DFT results

Within r²SCAN, ZrTi7N8 in Fm-3m is found to have a Zr-projected mean phonon frequency of 227 cm^-1, a Ti-projected mean phonon frequency of 241 cm^-1 and a N-projected mean phonon frequency of 521 cm^-1.

a film of Cu(100) on Ge(100) was studied in r²SCAN+rVV10, where its shortest interatomic distance across the interface equals 2.36 Å and its interface dipole equals 0.0779 eV.

Within r²SCAN+U, Gd3MoO7 in Pnma, orthorhombic is found to have an a-axis hole mass mh,a of 1.2 mₑ, a m*h,b of 13 mₑ and an effective hole mass along the crystallographic c axis of 30 mₑ.

Within GGA-PBEsol, Be substituting for Cu in β-CuCNS in P6_3mc, hexagonal (substituted fraction x = 1/8) (remark: doubtful) is found to have a total spin magnetic moment of the cell of 0.228 Bohr magnetons and a largest on-site spin moment of 0.018 Bohr magnetons.

the 2D heterostructure MgI2/PtSSe was studied in HSE06 with r²SCAN's spin-orbit shift, where its calculated bandgap of PtSSe equals 2.11 eV and its calculated bandgap of MgI2 equals 4.25 eV.

Within r²SCAN, Y3Co7Al2 in R-3m, rhombohedral is found to have an average Bader volume of Y of 14.7 Å³, an average Bader volume of Co of 17.2 Å³ and an average Bader volume of Al of 8.8 Å³.

Within r²SCAN, Mg2Pd9Au in P4/mmm is found to have a main component Vzz of the EFG tensor at Mg of -0.03 ×10²¹ V/m².

Within PBEsol, with HSE06's band energies, CaCuSF in P4/nmm is found to have an n-type weighted mobility μn(md*/m0)^(3/2) of 19 cm2/V·s and a μe along c of 69 cm2/V·s.

Within GGA-PBEsol, BeZn2Te3 in Cc, monoclinic is found to have an E_f of -0.38 eV per atom.

Within r²SCAN+rVV10, the (0001) surface of (As2)(S6)2(As4O6)2 in R-3m, rhombohedral is found to have a surface energy σ of 0.02 J/m^2.

Sr5Sb3Br in P6_3/mcm, hexagonal was studied in r²SCAN+rVV10, where its average Sr Bader charge equals 1.39 e, its average Sb Bader charge equals -2.02 e and its average Br Bader charge equals -0.90 e.

Within r²SCAN, Li4Ba3P4 in Immm, orthorhombic is found to have a main component Vzz of the EFG tensor at Li of 0.114 ×10²¹ V/m², an EFG asymmetry parameter η at the Li site of 0.17, a Li quadrupolar coupling constant CQ (absolute value) of 0.111 MHz and a highest ν_NQR(Li) of 0.056 MHz.

Within r²SCAN, LaBi2O4At in P4/mmm is found to have an electron effective mass m* of 0.18 mₑ.

Within HSE, Sr2Cu2SbAs in P-6m2, hexagonal is found to have a calculated band gap of 0.35 eV.

Within SevenNet-0+D3(BJ) (machine-learned potential), a sheet of SbSeCl in R-3m, rhombohedral (2-layer-thick film) is found to have a cleavage energy Ecl of 0.34 J/m^2.

V3Cr2 in I4/mmm was studied in PBEsol+DMFT at 600 K with a fixed double counting, where its magnetic-ion contribution to the states at the poorer edge of the DMFT gap (0 if there is no gap or a wide band sets it) equals 0.00 %.

CuSeO4 in C2/c was studied in r²SCAN, where its Cu atomic magnetic moment μ(Cu) equals 0.69 Bohr magnetons. As measured, CuSeO4 (Pnma) has an ordered moment of 0.9 μB (for Cu, give or take 0.1, at 7.2 K, by neutron diffraction, on a powder).

Within r²SCAN+rVV10, Ni2In-type Rb2S is found to have a bulk modulus B0 of 22 GPa.

V3PtN in Pm-3m, cubic was studied in GAM, where its calculated band gap equals 0.00 eV.

Within PET-OMat-S (machine-learned potential), MgCoNiIn in F-43m, cubic is found to have an atomic volume of 14.5 Å³ per atom.

CoMnCr2Se6 in R3, rhombohedral was studied in r²SCAN, where its average Bader volume of Co equals 10.8 Å³, its average Bader volume of Mn equals 11.0 Å³, its average Bader volume of Cr equals 10.8 Å³ and its average Bader volume of Se equals 25.1 Å³.

hexagonal WO3 in P6/mmm, hexagonal ((11-20) plane strained biaxially by +2%, remaining dimensions unchanged) was studied in r²SCAN, where its strain-induced change in total energy equals 18.54 meV/atom and its mean in-plane stress σ∥ (positive = tensile) equals 9.850 GPa.

Cr2AsSe in P-6m2 was studied in r²SCAN + SOC, where its magnetic anisotropy constant K equals 0.10 MJ/m³, its MAE equals 0.024 meV per magnetic atom, its anisotropy field Ba equals 0.23 T, its hardness parameter κ equals 0.32, its BH_max limit equals 166 kJ/m³ and its μ₀M_spin equals 1.13 T.

Cs2ZnGe3S8 in P2_1/c, monoclinic was studied in rev-vdW-DF2 (remark: it relaxed far from the starting structure), where its cell length a equals 7.279 Å, its unit-cell parameter b equals 17.046 Å, its lattice parameter c equals 14.992 Å and its β angle equals 124.78 degrees.

Within r²SCAN, BeNb3O6 in Cmc2_1, orthorhombic is found to have a magnetization M of 0.00 μ_B/atom.

Within r²SCAN, BaRhSn2Ge in I4mm, tetragonal is found to have a free-carrier plasma frequency of 3.64 eV, a root-mean-square Fermi velocity of 5.22 ×10⁵ m/s, a ρ0λ product of 21.6 ×10⁻¹⁶ Ω m², a lowest Drude plasma frequency of 3.35 eV, a max. plasma freq. of 4.16 eV and a product of bulk resistivity and mean free path (ρ0λ) along the optimal axis of 16.6 ×10⁻¹⁶ Ω m².

Within rev-vdW-DF2, HfCl4 in P2/c, monoclinic (-2% isotropic strain within the (001) plane) is found to have a cell length a of 6.162 Å, a unit-cell parameter b of 7.205 Å, a lattice parameter c of 6.195 Å, a mass density of 4.053 g/cc, a mean NN distance of 2.379 Å and a minimum first-shell coordination distance d_min of Cl of 2.311 Å. Experimentally, HfCl4 (P2/c) has a = 6.327, b = 7.377, c = 6.2 Å (diffraction, on the paper's own axes). Experimentally, unstrained HfCl4 (P2/c) has a density of 3.9 g/cm³.

Within r²SCAN, PdCuNiP glass (atomic ratio Pd:Cu:Ni:P = 40:30:10:20) (remark: a learned potential made the glass; this method failed its lab check) is found to have a total thermal conductivity κ at 300 K of 5.18 W/mK, an electronic thermal conductivity at 300 K of 4.61 W/mK and a κ_lat at T = 300 K of 0.57 W/mK.

Within r²SCAN, Ti6CrGa5 in Immm, orthorhombic is found to have a main component Vzz of the EFG tensor at Cr of -5.50 ×10²¹ V/m², an EFG asymmetry parameter η at the Cr site of 0.32, a Cr quadrupolar coupling constant CQ (absolute value) of 19.9 MHz and a highest ν_NQR(Cr) of 10.1 MHz.

Within G0W0 from r²SCAN, MgGa2Se4 in I-4, tetragonal is found to have a calculated difference between the direct and fundamental G0W0 band gaps without excitonic effects of 0.00 eV.

Within r²SCAN, KRb3Ag2Sb2 in Pm, monoclinic is found to have a mh* (harmonic average over directions) of 2.115 mₑ, an ω_max(Γ) of the simulation cell of 188.4 cm^-1 and a ΔH_mix relative to Rb2AgSb (Cmcm) and K2AgSb (Cmcm) of 2.636 meV/atom.

Within r²SCAN, In2Ga4Bi in P2/m, monoclinic is found to have a reflectivity (450 nm) of 87 %, a reflectivity (550 nm) of 87 %, a reflectivity (633 nm) of 87 % and a reflectivity (650 nm) of 86 %.